- RhAu7 (#225): DFT (r2SCAN) calculated band-gap energy (incl. SOC) 0.00 eV
- Y3AlSb4 (#156): r2SCAN+rVV10 volume 29 A^3/atom
- amorphous Hf33.33O66.67, N_i defect, average over sites: hybrid DFT (HSE06) (remark: this method missed its lab check; a learned potential made the glass) vertical charge transition level above the VBM, charge 0 to +1 0.65 eV, EC − Et, vertical transition 0 → +1 4.97 eV, vertical charge transition level above the VBM, charge 0 to -1 4.30 eV, EC − Et, vertical transition 0 → -1 1.32 eV, vertical charge transition level above the VBM, charge -1 to 0 0.69 eV, EC − Et, vertical transition -1 → 0 4.92 eV
- ZrTa3C4 (I4/mmm): DFT (r2SCAN) elastic stiffness constant C11 678 GPa, elastic stiffness constant C12 127 GPa, elastic stiffness constant C13 127 GPa, elastic stiffness constant C33 687 GPa, elastic stiffness constant C44 188 GPa, elastic stiffness constant C66 191 GPa
- La3SbS6 (#36), Sb_S defect, Wyckoff position 8b at (0.16, 0.24, 0.78): hybrid DFT (HSE06) (remark: further charges may be stable) (3+/+) defect level above the top of the valence band 0.46 eV, (3+/+) defect level below the bottom of the conduction band 1.53 eV, (+/-) defect level above the top of the valence band 1.16 eV, (+/-) defect level below the bottom of the conduction band 0.82 eV
- KCd2InSe4 (#121): DFT (r2SCAN) formation energy per atom -0.9 eV per atom
- KAg2CrCl6 (#146): r2SCAN+U+rVV10 average K Bader charge 0.86 e, average Ag Bader charge 0.63 e, average Cr Bader charge 1.67 e, average Cl Bader charge -0.63 e
- hafnium diantimonide (#129): vdW-DF volume 26 A^3/atom; vs experiment: HfSb2 (Pnnm): volume 24.00 Å³/atom (diffraction)
- Zr3InN (P4/mbm): DFT (r2SCAN) electronic density of states at the Fermi level N(EF) 0.47 per eV per atom
- Fr2SeF6 (P-3m1): DFT (r2SCAN) hull distance 0.0 meV atom⁻¹, ρ 5.83 g/cm³, energy of formation including the spin-orbit interaction -2.362 eV per atom
- V3GaAl (#12): DFT (r2SCAN) ħω_p 1.34 eV, square root of the mean-square Fermi velocity 1.26 ×10⁵ m/s, product of electrical resistivity ρ and carrier mean free path λ 36.8 ×10⁻¹⁶ Ω m², ωp,min 1.03 eV, maximum plasma frequency 1.59 eV, resistivity scaling figure of merit ρλ for the best axis 26.3 ×10⁻¹⁶ Ω m²
- Rh5Pt6In (#65): DFT (r2SCAN) indium electric field gradient (Vzz) 1.69 ×10²¹ V/m², In-site field-gradient asymmetry parameter 0.96, abs(CQ) for In 31.6 MHz, max. NQR freq. (In) 4.86 MHz
- cubic Y2O3 (Ia-3), interstitial H: DFT (r2SCAN) (+/-) defect level above the top of the valence band 2.67 eV
- zeta′-Au5Sn: PBEsol + spin-orbit coupling phonon energy ħω below which 50% of the resistivity ρ(77 K) arises 5.9 meV
- FrCuBr3 (#139): hybrid DFT (HSE06) calculated smallest valence-to-conduction band separation at the same k-point 0.49 eV, calculated band-gap energy (incl. SOC) 0.46 eV, calculated spin-orbit-corrected direct band-gap energy 0.50 eV
- Hf3Ga (#63): DFT (r2SCAN) bulk resistivity times mean free path along the axis where the product is largest 22.6 ×10⁻¹⁶ Ω m²
- α-alumina, Ga_Al–V_O center: hybrid DFT (HSE06) total magnetization for charge state q = +2 0 Bohr magnetons, total magnetization for charge state q = 0 0 Bohr magnetons, total magnetization for charge state q = -1 1 Bohr magnetons, total magnetization for charge state q = -2 0 Bohr magnetons
- ZB indium phosphide: GW (G0W0 from r2SCAN) calculated bandgap energy 1.3 eV; vs experiment: band gap 1.42 eV
- ordered Rb2AuI0.5Br0.5 (#10): hybrid DFT (HSE06) calculated bandgap energy 3.4 eV
- SrAg(CO3)2 (#15): hybrid DFT (HSE06) calculated smallest valence-to-conduction band separation at the same k-point 1.49 eV
- K2PbO3 (Pnma), at 300 K: DFT (r2SCAN) third-order force as a percentage of the second-order force for classical thermal displacements 20, 100 × τ_4ph⁻¹/τ_total⁻¹ for heat-carrying modes 13, 100 × κC/(κP + κC) 19
- Al3O4(OH) (#9): hybrid DFT (HSE06) calculated bandgap energy 7.9 eV
- potassium chromite (#194), V_Cr^0 defect, simulation box of 32 atoms: vdW-DF-cx (remark: not the ground state) calculated widest gap in the density of states around EF 0.208 eV, calculated ε(lowest unoccupied) − ε(highest occupied) 0.000 eV
- TiPt5Ge (P4/mmm), neutral Pt vacancy: r2SCAN with the RPA's correction V_Pt formation energy (RPA-corrected) 1.91 eV